{"formula": "V2MgO6", "sg": "C2/m, monoclinic", "xc": "HSE06", "remark": "doubtful: it includes the strain energy of another functional's geometry", "formation energy [eV per atom]": -2.53, "experiment": "formation enthalpy = -2.534 eV/atom (298 K, Kubaschewski's thermochemical tables)"}
{"formula": "CeBr3", "sg": "P63/m", "xc": "r²SCAN+U", "formation energy [eV per atom]": -2.25, "experiment": "formation enthalpy = -891.4 kJ/mol (298 K)"}
{"formula": "Ni9HfSi2", "sg": "P4/mmm, tetragonal", "xc": "r²SCAN", "formation energy [eV per atom]": -0.43}
{"formula": "CuTa", "sg": "P4/nmm, tetragonal", "xc": "r²SCAN", "formation energy [eV per atom]": 0.06}
{"formula": "Rb2CoTe2", "sg": "Ibam", "xc": "r²SCAN+rVV10", "formation energy [eV per atom]": -0.79}
{"formula": "Ra2NpO10P2", "sg": "C2/m, monoclinic", "xc": "r²SCAN+U", "formation energy [eV per atom]": -3.06}
{"formula": "SnGaO2", "sg": "R-3m, rhombohedral", "xc": "SevenNet-0 (machine-learned potential)", "formation energy [eV per atom]": -1.39}
{"formula": "Sr3S2I2", "sg": "C2/m, monoclinic", "xc": "r²SCAN+rVV10", "formation energy [eV per atom]": -2.19}
{"formula": "VSnBaN3", "sg": "P2_1/c, monoclinic", "xc": "r²SCAN", "formation energy [eV per atom]": -0.79}
{"formula": "TaSn2YN4", "sg": "P1, triclinic", "xc": "r²SCAN+rVV10", "formation energy [eV per atom]": -0.88}
{"formula": "InAsO4", "sg": "Cmcm, orthorhombic", "xc": "r²SCAN", "formation energy [eV per atom]": -1.59, "experiment": "InAsO4 (phase not stated): formation enthalpy = -233.8 kcal/mol (298 K)"}
{"formula": "Ru7U4Ge6", "sg": "Im-3m, cubic", "xc": "r²SCAN", "formation energy [eV per atom]": -0.58}
{"formula": "Sn3Zr5", "sg": "P6_3/mcm, hexagonal", "xc": "vdW-DF3-opt2", "formation energy [eV per atom]": -0.59, "experiment": "formation enthalpy = -570 kJ/mol, or -0.738 eV per atom"}
{"formula": "ZnCd2PbSe4", "sg": "P1, triclinic", "xc": "TM", "remark": "doubtful: it includes the strain energy of another functional's geometry", "formation energy [eV per atom]": -0.46}
{"formula": "In4AuPdEu2", "sg": "Amm2, orthorhombic", "xc": "r²SCAN", "formation energy [eV per atom]": -0.69}
{"formula": "Al3PtSr", "sg": "I4mm, tetragonal", "xc": "vdW-DF3-opt1", "formation energy [eV per atom]": -0.71}